With DFT-r2SCAN, we obtain for the Eu-Ni-Pd-Ga compound Eu2NiPdGa4 (space group Amm2, orthorhombic) a volume of 19.7 Å³/atom.
With DFT-r2SCAN, we obtain for GdCl2F (space group C2/c, monoclinic) a volume of 21.3 Å³/atom.
Calculations on the zirconium tin selenide Zr3SnSe8 (space group R-3m, rhombohedral) with rVV10 yield a volume of 27.0 Å³/atom.
With DFT-r2SCAN, we obtain for Hf2Co3Si (space group P63/mmc) a volume of 13.4 Å³/atom.
Calculations on the cesium potassium iridium hydride Cs2KIrH6 (space group Fm-3m, cubic) with vdW-DF2 yield a volume of 18.2 Å³/atom.
Calculations on HfSnS3 (space group P21/m) with r2SCAN+rVV10 yield a volume of 23.9 Å³/atom. Experimentally, HfSnS3 (Pnma) has a volume of 23.42 Å³/atom (diffraction).
Calculations on the potassium magnesium plutonium chloride KMgPuCl6 (space group P-31c, trigonal) with r2SCAN+U yield a volume of 30.4 Å³/atom.
Calculations on Sc4SbS3 (space group P63/mmc) with DFT-r2SCAN yield a volume of 19.4 Å³/atom.
With r2SCAN+rVV10, we obtain for TiTeSe4 (space group C2/m) a volume of 25.6 Å³/atom.
Calculations on Sr3Ni6Sb4P2 (space group Immm) with DFT-r2SCAN yield a volume of 19.3 Å³/atom.
Calculations on the lanthanum gold selenide LaAuSe2 (space group Pbcm, orthorhombic) with r2SCAN+rVV10 yield a volume of 24.7 Å³/atom.
With PET-OMat-S (machine-learned potential), we obtain for the yttrium gallium nitride Y4Ga2N (space group I4/mmm, tetragonal) a volume of 23.4 Å³/atom.
Calculations on the barium scandium sulfide BaSc31S32 (space group Pm, monoclinic) with DFT-r2SCAN yield a volume of 19.0 Å³/atom.
With SevenNet-l3i5 (machine-learned potential), we obtain for La2SmO4Cl (space group P4/mmm, tetragonal) a volume of 19.4 Å³/atom.
Calculations on the lead magnesium zinc selenide PbMg2ZnSe4 (space group Pm, monoclinic) with PET-MAD-S 1.6 (machine-learned potential) yield a volume of 27.3 Å³/atom.
With DFT-r2SCAN, we obtain for Lu2ReSi3 (space group P63/mmc) a volume of 16.6 Å³/atom.